Calculated properties

Crystal & Space group & System & Functional & Calculated band gap [eV] & measured \\
\hline
AgAlSnTe$_{4}$ & I$\bar{4}$ & - & DD-RSH-CAM & 1.42 & - \\
WNi$_{3}$ & Pmmn & - & DFT (r2SCAN) & 0.00 & - \\
C$_{14}$H$_{18}$Br$_{2}$N$_{2}$S$_{2}$ & P$\bar{1}$ & - & hybrid DFT (HSE06) & 3.00 & - \\
La$_{3}$Bi$_{13}$Ti$_{12}$O$_{48}$ & P1 & - & DFT (r2SCAN) & 2.73 & - \\
NbWZr$_{2}$S$_{8}$ & P3m1 & - & r2SCAN-L & 0.00 & - \\
AuNbF$_{10}$ & P$\bar{1}$ & - & hybrid DFT (HSE06) & 3.94 & - \\
ordered WNbSi$_{1.5}$Ge$_{0.5}$ & Pm & - & HISS & 0.00 & - \\
ordered Ga$_{0.4}$Al$_{0.6}$N & R3m & -2.4% equibiaxial strain in (0001) & hybrid DFT (HSE06) & 4.15 & Ga0.4Al0.6N (alloy, P63mc): band gap = 5.0 eV (film, 10 K, band-edge photoluminescence peak) \\
BaSiTeO$_{6}$ & P312 & - & hybrid DFT (HSE06) & 5.44 & - \\
Rb$_{2}$Si$_{2}$Se$_{5}$ & C2/c & -3.6% equibiaxial strain in (001) & hybrid DFT (HSE06) & 3.50 & - \\
monoclinic WCdBa2O6 & C2/m & - & hybrid DFT (HSE06) & 4.61 & - \\
ScZr$_{4}$Ru$_{5}$ & P4/mmm & (110) slab, 4.6 Å thin film & DFT (r2SCAN) & 0.00 & - \\